- GaAl2As3 (Pmn21): DFT-HSE06 a-axis lattice constant 4.020 Å, unit-cell edge length b 12.06 Å, unit-cell parameter c 5.678 Å, density 4.204 g/cc, average nearest-neighbor distance 2.459 Å, shortest interatomic distance 2.459 Å
- Ni2In3 (P-3m1), Cr dopant on an In site (11-fold site), 1 out of 18: DFT-r2SCAN a-axis lattice constant 4.368 Å, unit-cell parameter c 5.283 Å, average nearest-neighbor distance at the 11-coordinate dopant site 2.838 Å, volumetric strain based on volume per atom -0.771 %
- NaS (Cmce): DFT-HSE06 a-axis lattice constant 7.650 Å, unit-cell edge length b 7.606 Å, unit-cell parameter c 6.397 Å, density 1.965 g/cc, average nearest-neighbor distance 2.454 Å, min. S–1NN distance 2.116 Å; vs observed: NaS (α, Na2O2 type, P-62m): density 2.01 g/cm³
- TiCoAl2 (R3m): DFT-r2SCAN a-axis lattice constant 2.851 Å, unit-cell parameter c 24.86 Å, density 4.575 g/cc, average nearest-neighbor distance 2.541 Å, shortest interatomic distance 2.414 Å
- chalcopyrite ZnSnN2, under 5 GPa: DFT-HSE06 a-axis lattice constant 4.696 Å, unit-cell parameter c 9.480 Å, density 6.740 g/cc, average nearest-neighbor distance 2.038 Å, min. Sn–1NN distance 2.044 Å, longest Sn bond length in the first coordination shell 2.044 Å
- AuCu2In (I-4m2), Ag dopant on an Au site, 1 out of 9: DFT-r2SCAN a-axis lattice constant 3.912 Å, unit-cell parameter c 8.031 Å, average nearest-neighbor distance at the 12-coordinate dopant site 2.791 Å, volumetric strain based on volume per atom -0.010 %
- SrSn2 (P-3m1), Bi dopant on a Sn site, 1 out of 18: DFT-r2SCAN a-axis lattice constant 4.618 Å, unit-cell parameter c 5.428 Å, average nearest-neighbor distance at the 3-coordinate dopant site 3.058 Å, volumetric strain based on volume per atom 0.952 %
- Zr2Te (Cmcm), -3% biaxial strain in the (010) plane: DFT-r2SCAN a-axis lattice constant 3.624 Å, unit-cell edge length b 14.96 Å, unit-cell parameter c 4.780 Å, density 7.947 g/cc, average nearest-neighbor distance 3.015 Å, min. Zr–1NN distance 3.005 Å
- YNiZn4 (P-6m2): DFT-r2SCAN a-axis lattice constant 5.128 Å, unit-cell parameter c 4.150 Å, density 7.188 g/cc, average nearest-neighbor distance 2.598 Å
- perovskite ZnGeO3 (Pnma), Cd dopant on a Zn site, 1 out of 8: DFT-r2SCAN a-axis lattice constant 5.104 Å, unit-cell edge length b 7.336 Å, unit-cell parameter c 5.023 Å, average nearest-neighbor distance at the 4-coordinate dopant site 2.203 Å, volumetric strain based on volume per atom 1.538 %
- BaIrS2 (Cmcm): DFT-r2SCAN a-axis lattice constant 6.669 Å, unit-cell edge length b 10.84 Å, unit-cell parameter c 5.512 Å, density 6.566 g/cc, average nearest-neighbor distance 2.543 Å, average distance d_avg from Ir to the 4 nearest atoms 2.340 Å
- PbCl2-type BaI2: rev-vdW-DF2 a-axis lattice constant 8.854 Å, unit-cell edge length b 5.259 Å, unit-cell parameter c 10.678 Å; vs observed: a = 8.922, b = 5.304, c = 10.695 Å (diffraction, on the paper's own axes)
- Sr2PtPd3 (R-3m), Ga dopant on a Pt site, 1 out of 4: DFT-r2SCAN a-axis lattice constant 5.601 Å, unit-cell parameter c 13.37 Å, average nearest-neighbor distance at the 6-coordinate dopant site 2.662 Å, volumetric strain based on volume per atom 0.317 %
- MgHg3Zn2S6 (Cm), Al dopant on a Zn site (site 1 of 2), 1 out of 6: DFT-r2SCAN a-axis lattice constant 15.08 Å, unit-cell edge length b 4.000 Å, unit-cell parameter c 9.603 Å, average nearest-neighbor distance at the 4-coordinate dopant site 2.287 Å, volumetric strain based on volume per atom 0.829 %
- In2NP (Cm), Se substituting for P (site 3 of 3), 1 in 9: DFT-r2SCAN a-axis lattice constant 14.35 Å, unit-cell edge length b 3.858 Å, unit-cell parameter c 9.204 Å, average nearest-neighbor distance at the 4-coordinate dopant site 2.662 Å, volumetric strain based on volume per atom 1.090 %
- Cd5SeTe4 (Cm), I substituting for Te (site 2 of 2), 1 in 12: DFT-r2SCAN a-axis lattice constant 7.982 Å, unit-cell edge length b 23.09 Å, unit-cell parameter c 4.608 Å, average nearest-neighbor distance at the 4-coordinate dopant site 3.095 Å, volumetric strain based on volume per atom 2.199 %
- LaAgMo2O8 (I-4), at 20 GPa: DFT-r2SCAN a-axis lattice constant 5.142 Å, unit-cell parameter c 10.70 Å, density 6.654 g/cc, average nearest-neighbor distance 1.866 Å, min. Ag–1NN distance 2.342 Å, longest Ag bond length in the first coordination shell 2.392 Å
- rutile IrO2, [110] axis strained uniaxially by -1%: DFT-r2SCAN a-axis lattice constant 4.466 Å, unit-cell parameter c 3.172 Å, density 11.77 g/cc, average nearest-neighbor distance 1.953 Å, min. Ir–1NN distance 1.943 Å, longest Ir bond length in the first coordination shell 1.996 Å; vs observed: unstrained IrO2 (rutile, P42/mnm): a = 4.49, c = 3.14 Å; unstrained IrO2 (tetragonal, P42/mnm): density 11.7 g/cm³ (298 K)
- CsCl-type ScPt: DFT-HSE06 a-axis lattice constant 3.280 Å; vs observed: a = 3.268 Å
- beta-MoSi2 (P6222): DFT-r2SCAN a-axis lattice constant 4.587 Å, unit-cell parameter c 6.581 Å; vs observed: a = 4.642, c = 6.529 Å (hexagonal C40, metastable phase)
- CaMg2Bi2 (P-3m1): r2SCAN+rVV10 a-axis lattice constant 4.735 Å, unit-cell parameter c 7.652 Å; vs observed: a = 4.73, c = 7.68 Å (Al2CaSi2 type, X-ray diffraction)
- Pd8Zn2Se (P4/mmm), Br dopant on a Se site, 1 out of 4: DFT-r2SCAN a-axis lattice constant 3.898 Å, unit-cell parameter c 11.12 Å, average nearest-neighbor distance at the 8-coordinate dopant site 2.636 Å, volumetric strain based on volume per atom 0.809 %
- hexagonal close-packed Ru, at a (0001) biaxial strain of +1.6%: DFT-PBEsol a-axis lattice constant 2.732 Å, unit-cell parameter c 4.209 Å; vs observed: unstrained Ru (hexagonal, P63/mmc): a = 2.706 Å (293 K)
- W2Rh9Ga (P4/mmm), Ta dopant on a W site, 1 out of 8: DFT-r2SCAN a-axis lattice constant 3.831 Å, unit-cell parameter c 11.47 Å, average nearest-neighbor distance at the 12-coordinate dopant site 2.721 Å, volumetric strain based on volume per atom 0.208 %